Co3S4 (Fd-3m) by PET-OMat (a learned potential that was trained on PBE), at its own relaxed structure and not DFT's => formation energy -0.43 eV/atom; vs experimental value: formation enthalpy -359.2 kJ/mol (298 K)
BaLa2FeN4 (Cmcm) by r²SCAN => quadrupole coupling size (La) 27.7 MHz, highest NQR line (La) 5.92 MHz, field gradient Vzz (Fe) -5.09 ×10²¹ V/m², field gradient's asymmetry (Fe) 0.38
KLiTiN2 (C2/m) by r2SCAN shifted to the HSE06 gap => refractive index at long wavelengths 2.19, electronic permittivity 4.81, refractive index at 589 nm 2.31, birefringence at long wavelengths 0.209, birefringence at 589 nm 0.262, Abbe number 13
RbSe4 (Pbcm) by diffusion Monte Carlo on cohesion (with LDA's fixed nodes) => cohesive energy by diffusion Monte Carlo 2.671 eV per atom
V2Co3Ir3 (Pmmm) by r²SCAN => largest spin moment within a sphere 1.54 μB
InNiF6 (R-3) by r²SCAN (remark: without LO-TO splitting) => highest zone-center phonon frequency 598 cm-1
Au3SiP7 (P21/m) by r²SCAN => bulk modulus 101 GPa
SrBiMn2O6 (I4mm) by r2SCAN+U => field gradient Vzz (Sr) 1.99 ×10²¹ V/m², field gradient's asymmetry (Sr) 0.00, quadrupole coupling size (Sr) 14.7 MHz, highest NQR line (Sr) 2.45 MHz, field gradient Vzz (Bi) -27.9 ×10²¹ V/m², field gradient's asymmetry (Bi) 0.00
alpha-Zn3(PO4)2 by r²SCAN (remark: without LO-TO splitting) => highest zone-center phonon frequency 1176 cm-1
In2GeS4 (Pnma), In antisite on the Ge site by r2SCAN with HSE06 band edges => unpaired electrons (charge +1) 0.00, unpaired electrons (charge 0) 1, unpaired electrons (charge -1) 0.00
NiSeO4 (Cmcm), at 300 K by r2SCAN+U => frequency below which heat is carried in 100 nm grains (50%) 98 cm-1, frequency below which heat is carried in 100 nm grains (90%) 210 cm-1
In2GaN3 (P3m1) by r²SCAN (remark: doubtful: two programs disagree under PBEsol) => formation energy -0.20 eV/atom
dhcp Y (P63/mmc) by r²SCAN => width of hyperbolic range 0.00 eV, mean interband ε2 from 800 to 2500 nm 29
Sr3S2Cl2 (C2/m) by r2SCAN + SOC => valence spin splitting 0.00 meV, valence spin splitting coefficient α 0.00 eV Å, conduction spin splitting 0.00 meV, conduction spin splitting coefficient α 0.00 eV Å
BaMg3(CO3)4 (R32), O vacancy, at (0.01, 0.22, 0.2), Wyckoff 18f by HSE (remark: further charges may be stable) => transition level above valence band (+2/0) 2.71 eV, transition level below conduction band (+2/0) 4.11 eV, transition level above valence band (0/-1) 5.60 eV, transition level below conduction band (0/-1) 1.22 eV
ordered Hf0.75Zr0.25Co (R-3m) by r²SCAN => log moment slope with log volume 1.61, hydrostatic bulk modulus 146 GPa
Ag2AuZn6 (C2/c) by r²SCAN => electrons per atom (filled shells, Ag 4d) 9.9, band centre from the Fermi level (filled shells, Ag 4d) -5.69 eV, electrons per atom (filled shells, Au 5d) 9.8, band centre from the Fermi level (filled shells, Au 5d) -5.52 eV, electrons per atom (filled shells, Zn 3d) 10, band centre from the Fermi level (filled shells, Zn 3d) -8.03 eV
NaAg4F7 (P1) by r²SCAN => energy above hull 2 meV/atom, cohesive energy 3.11 eV/atom, density 5.82 g/cm³
Yb4Rh7Sb6 (Im-3m) by r²SCAN => states at the Fermi level 1.44 per eV per atom
ordered Cd0.25Hg0.25Zn0.5Se (P-42m) by PET-OMAD-S (machine-learned potential) => lowest optical phonon at the zone centre (negative if imaginary) 32.13 cm⁻¹
CrPt3 (Pmmn) by PET-OMat-S (machine-learned potential) (remark: not the ground state; without LO-TO splitting) => highest zone-center phonon frequency 261 cm-1
MnCr2O8 (P-3) by r2SCAN+U+rVV10 (remark: without LO-TO splitting) => highest zone-center phonon frequency 1081 cm-1
ZnPd(NH3)4(C2O4)2·4H2O (I222) by r2SCAN+rVV10 => energy above hull 57 meV/atom, cohesive energy 4.15 eV/atom, density 2.14 g/cm³
SrMgTaPt2 (I-4m2) by r²SCAN => phonon-limited resistivity at 300 K 162.9 μΩ cm
cubic NiAl(110) grown on cubic ZrOS(110) by r2SCAN+rVV10 => shortest distance across 1.90 Å, interface dipole 0.40 eV
SiO2 (P-3m1) by HSE06+D3(BJ) => calculated smallest direct gap 8.906 eV; vs experimental value: SiO2 (P42/mnm): optical gap 8.75 eV (single crystal, 290 K, optical absorption threshold)
Ca2Ga2O5 (Ima2), +1% biaxial strain parallel to (001) by r²SCAN => energy relative to the unstrained cell 1.966 meV/atom, mean in-plane stress, positive in tension 2.871 GPa
Ag5(PO4)Se (P4/nmm), O antisite on the Se site, in the growth regime where the defect forms most readily by r2SCAN with HSE06 band edges => formation energy with Fermi level in mid gap 1.68 eV
La2Ag3Ni (Pmm2) by vdW-DF-cx => volume 22.5 Å³/atom
Y5RhTe4 (I4/mmm) by r2SCAN+rVV10 => electrons per atom (filled shells, Te 5p) 4.5, band centre from the Fermi level (filled shells, Te 5p) -4.16 eV
Ag2Ta4O11 (R-3c) by r²SCAN => electron density of states mass 0.53 m_e, effective density of conduction states at 300 K 9.8e+18 per cm³, distance to the next conduction band 0.39 eV, hole mass 4.3 m_e, hole density of states mass 9.1 m_e, effective density of valence states at 300 K 6.9e+20 per cm³
1:2 ordered perovskite Ba3NiNb2O9 by r2SCAN+U => thermal pressure at 300 K (a) 4.4 MPa/K, thermal pressure at 300 K (b) 4.4 MPa/K, thermal pressure at 300 K (c) 4.4 MPa/K